DFT results

Zr2GeSeS4 (Pnma) was studied in HSE06 hybrid DFT, where its calculated band gap Eg equals 0.90 eV. Within r²SCAN+rVV10, EuAl2Br8 (P2/c) is found to have a calculated band gap Eg of 1.61 eV. Within r2SCAN meta-GGA, Zr3Co6Ga2 (Im-3m) is found to have a calculated band gap Eg of 0.00 eV. Within an optimally tuned hybrid with spin-orbit coupling, Ge3Si13 (P1) is found to have a calculated band gap Eg of 1.07 eV. In experiments on WB (β, orthorhombic Bf CrB-type, Cmcm), the band gap is 0 eV (metallic, no gap). Within r2SCAN meta-GGA, tungsten monoboride (I41/amd) is found to have a calculated band gap Eg of 0.00 eV. Within HSE06 hybrid DFT, the (010) facet of VCoGe (Pnma) (slab thickness = 3.6 Å) is found to have a calculated band gap Eg of 0.00 eV. Within G0W0 with spin-orbit coupling, Li2MgZnAs2 (I-42d) is found to have a calculated band gap Eg of 2.07 eV. Experimentally, Cu2CdSnSe4 (I-42m) has a band gap of 0.89 eV (tetragonal). Within DFT-LDA, stannite copper cadmium tin selenide is found to have a calculated band gap Eg of 0.00 eV. Within HSE06 hybrid DFT, FeGeF4 (Pmn21) is found to have a calculated band gap Eg of 4.18 eV. TaNiGe (Pnma) was studied in rSCAN, where its calculated band gap Eg equals 0.00 eV. Experimentally, SiO2 (amorphous, fused silica) has a band gap of 9.0 eV (298 K). Within DFT-LDA, silica (I-4) is found to have a calculated band gap Eg of 5.56 eV. Within HSE06 hybrid DFT, BeCN2 (I-42d) is found to have a calculated band gap Eg of 5.80 eV. In the lab, Zn0.40Cd0.60Te (alloy, F-43m) shows a band gap of 1.84 eV (film, 4.5 K, exciton photoluminescence plus binding energy). Within HSE06 hybrid DFT, Cd3Zn2Te5 (Cm) (+0.8% biaxial strain in the (100) plane) (remark: doubtful: the k-mesh, or the interpolation on it, may be too coarse) is found to have a calculated band gap Eg of 1.66 eV. Within HSE12s+SOC, the (11-20) facet of TiTaAlN (P-6m2) (slab thickness = 6.0 Å) is found to have a calculated band gap Eg of 0.00 eV. Within r2SCAN meta-GGA, PrGdOs2P2O2 (P4mm) (remark: 4f levels left out) is found to have a calculated band gap Eg of 0.00 eV. C6H16F6N2OTi (P-1) was studied in HSE06 hybrid DFT, where its calculated band gap Eg equals 6.19 eV. Pb5S2Se2Te (R3m) (+1% uniaxial strain along [0001]) was studied in AM05, where its calculated band gap Eg equals 0.28 eV. Within HISS, CaTiCu2Ge (I-4m2) (same cell size and shape as CaTiIr2Ge) is found to have a calculated band gap Eg of 0.00 eV. Fe2Ni3Pt2 (C2/m) was studied in HSE06 hybrid DFT, where its calculated band gap Eg equals 0.00 eV. Within DD-r²SCANH with spin-orbit coupling, Y2TiSnO7 (Imma) is found to have a calculated band gap Eg of 5.44 eV. Within r2SCAN meta-GGA, Mg6RhPd (I4/mmm) is found to have a calculated band gap Eg of 0.00 eV. Sr4RhNbO8 (Cmmm) was studied in HSE06 hybrid DFT, where its calculated band gap Eg equals 3.26 eV. Within PBEsol+DMFT, Co9AgSn2 (P-3m1) is found to have a calculated band gap Eg of 0.00 eV. Within HSE06 hybrid DFT, Cs2NaLaF6 (I4/m) is found to have a calculated band gap Eg of 8.82 eV.